DFT results

Ag2Ga2S3Te [C2] (-1.5% biaxial strain in the (010) plane) was studied in r2SCAN, where its frequency of the lowest Γ-point optical mode (negative values denote imaginary frequencies) equals 24.53 cm⁻¹. Ir6Zn5Sn [Immm] was studied in r2SCAN, where its absorptive part ε_2 of the interband dielectric function averaged from 800 to 2500 nm equals 14. Within r2SCAN, Ir3Cu2 [R-3m] is found to have a volume per atom of 13.4 Å^3/atom. Within HSE06, LiMoS2 [P-1] is found to have a theoretical energy gap of 1.63 eV. a film of orthorhombic Sb2S3(100) on cubic KMgH3(110) was studied in r²SCAN+rVV10, where its separation work equals 0.481 J/m2, its shortest interatomic distance across the interface equals 2.27 Å and its dipole potential step across the interface equals 0.317 eV. Tl2Pt5S6 [P21/c] was studied in r2SCAN, where its ΔE_hull equals 0.0 meV/atom, its atomisation energy per atom equals 4.41 eV/atom, its calculated density equals 9.58 g/cm³ and its ΔE_f with SOC equals -0.504 eV/atom. a film of tetragonal AlGaAs2(001) [zincblende (100)] on orthorhombic PdS2(001) was studied in r²SCAN+rVV10, where its separation work equals 0.469 J/m2, its shortest interatomic distance across the interface equals 2.64 Å and its dipole potential step across the interface equals 0.187 eV. Within HSEsol, Cu2SiSe3 [Imm2] is found to have a volume per atom of 20.3 Å^3/atom. Within r²SCAN+rVV10 and r²SCAN, CdInSbTe [R3m] (remark: signs depend on the cell's orientation) is found to have a piezoelectric coefficient e15 of 0.03 C/m2, a piezoelectric coefficient e22 of 0.01 C/m2, a piezoelectric coefficient e31 of -0.01 C/m2 and a piezoelectric coefficient e33 of -0.01 C/m2. Ti2CoAl5 [C2/m] was studied in r2SCAN, where its electronic DOS in a window of about ±0.2 eV centered on the Fermi energy equals 0.577 states/eV per atom, its Hill-averaged shear modulus G_H equals 67.36 GPa, its Hill Young's modulus E_H equals 171.2 GPa, its Poisson's ratio from the Hill-averaged bulk and shear moduli equals 0.271, its polycrystalline longitudinal sound velocity equals 7.297 km/s and its isotropic aggregate V_S equals 4.090 km/s. InAl2Sb3 [Cc] was studied in r²SCAN and r²SCAN+rVV10 (remark: signs depend on the cell's orientation), where its optical-phonon contribution to the Pockels tensor element r33 equals 0.64 pm/V, its optical-phonon contribution to the Pockels tensor element r21 equals 0.43 pm/V, its optical-phonon contribution to the Pockels tensor element r62 equals 0.50 pm/V, its optical-phonon contribution to the Pockels tensor element r11 equals -0.53 pm/V, its optical-phonon contribution to the Pockels tensor element r23 equals -0.31 pm/V and its optical-phonon contribution to the Pockels tensor element r42 equals -0.37 pm/V. Within PBEsol with spin–orbit coupling, PdPtAuIn [Pmmm] is found to have an electron-phonon resistivity at 300 K of 12.0 μΩ·cm. Within PBEsol, the (100) surface of CoPtNi2 [I-4m2] (7.2 Å film) is found to have a theoretical energy gap of 0.00 eV. Cs2TiI4F2 [C2/m] was studied in r²SCAN+rVV10, where its electron effective mass along [010] equals 1.2 m₀ and its electron effective mass in a direction tilted 7 degrees from the a axis equals 17 m₀. YPSe4 [P-1] was studied in r²SCAN+rVV10, where its elastic constant C45 equals 0.9 GPa, its elastic constant C46 equals -2.3 GPa and its elastic constant C56 equals 2.5 GPa. Within HSE06, the (100) surface of Pd7In [I4/mmm] (3.9 Å film) is found to have a theoretical energy gap of 0.00 eV. Nb2VRh9 [P4/mmm] was studied in r2SCAN, where its bare intraband plasma frequency ħω_p equals 5.29 eV, its minimum unscreened plasma energy over polarizations equals 4.97 eV, its lowest plasmon excitation energy equals 9.65 eV, its absorptance averaged over the solar spectrum in the opaque limit equals 32 %, its light transmittance τ_v of a 10 nm layer equals 7 % and its spectral width of the hyperbolic regime equals 0.00 eV. TiO(SO4) [C2/c] was studied in r²SCAN shifted to the HSE06 gap, where its threshold energy for direct absorption of 1 per micrometer equals 4.35 eV, its theoretical absorption edge offset above E_g equals 0.04 eV, its threshold energy for direct absorption of 10 per micrometer equals 4.51 eV, its direct contribution to the absorption coefficient at 589 nm equals 0.00 per μm and its photovoltaic efficiency limit of a 0.5 μm film from direct optical transitions equals 0.0 %. Within r2SCAN, Pd2Ag3Au6 [C2/m] is found to have a plasma frequency ω_p of 6.99 eV, a √⟨v_F²⟩ of 10.4 ×10⁵ m/s, an interconnect figure of merit ρλ of 10.6 ×10⁻¹⁶ Ω m², an ω_p,min of 6.32 eV, a largest intraband plasma frequency of 7.74 eV and a resistivity scaling figure of merit ρλ for the best axis of 8.26 ×10⁻¹⁶ Ω m². LuMnO3 [P6_3cm] was studied in revPBE+D3, where its a-axis lattice constant equals 6.014 Å and its length of lattice vector c equals 11.465 Å. Measurements on it find a = 6.046, c = 11.407 Å (diffraction). Bi2ZrO5 [Cmc2_1] was studied in r2SCAN, where its frequency of the lowest Γ-point optical mode (negative values denote imaginary frequencies) equals 49.54 cm⁻¹. Within HSE06, BaGe2P2 [P4_2mc] is found to have a theoretical energy gap of 1.25 eV. Zr5Si3N [P6_3/mcm] was studied in r2SCAN, where its average net Bader charge per Zr atom equals 1.44 e, its average net Bader charge per Si atom equals -1.80 e and its average net Bader charge per N atom equals -1.81 e. Pt2CrS6 [C2/m] was studied in r²SCAN+rVV10, where its fractional change in magnetic moment per fractional change in volume equals 0.37 and its K equals 46.6 GPa. Within r2SCAN, MgCu5Ga7 [Imm2] is found to have a spectral width of the hyperbolic regime of 0.00 eV and an absorptive part ε_2 of the interband dielectric function averaged from 800 to 2500 nm of 84. Within r2SCAN, Sr3PtAu [P2_1/c] is found to have a volume per atom of 32.9 Å^3/atom. Within r2SCAN, SrMgPd4Sb2 [R-3m] is found to have a volume per atom of 20.3 Å^3/atom. Within r2SCAN, URu4B4 [I4_1/acd] is found to have a largest sphere-integrated spin magnetic moment of 1.74 μB and a min E(other magnetic orders) − min E(altermagnetic orders) of -2.8 meV per magnetic atom. Within r2SCAN, SrC2O2N2 [R3c] is found to have an effective mass of holes in the c direction of 1.5 m₀. MnNi2ZnN [P4/mmm] was studied in r2SCAN, where its V_zz at the Mn nucleus equals -12.0 ×10²¹ V/m², its Mn quadrupolar asymmetry parameter η_Q equals 0.00, its size of the Mn NMR quadrupolar coupling C_Q equals 95.8 MHz, its highest ν_NQR(Mn) equals 28.7 MHz, its V_zz at the Ni nucleus equals 0.93 ×10²¹ V/m² and its Ni quadrupolar asymmetry parameter η_Q equals 0.24. Within r2SCAN, D023 MgAg3 is found to have a spectral width of the hyperbolic regime of 0.00 eV and an absorptive part ε_2 of the interband dielectric function averaged from 800 to 2500 nm of 36. YScPtGa [Amm2] was studied in r2SCAN, where its yttrium 4d density of states at the Fermi energy per eV per yttrium atom equals 0.76, its scandium 3d density of states at the Fermi energy per eV per scandium atom equals 0.74, its platinum 5d density of states at the Fermi energy per eV per platinum atom equals 0.18, its gallium 4s density of states at the Fermi energy per eV per gallium atom equals 0.020 and its gallium 4p density of states at the Fermi energy per eV per gallium atom equals 0.71.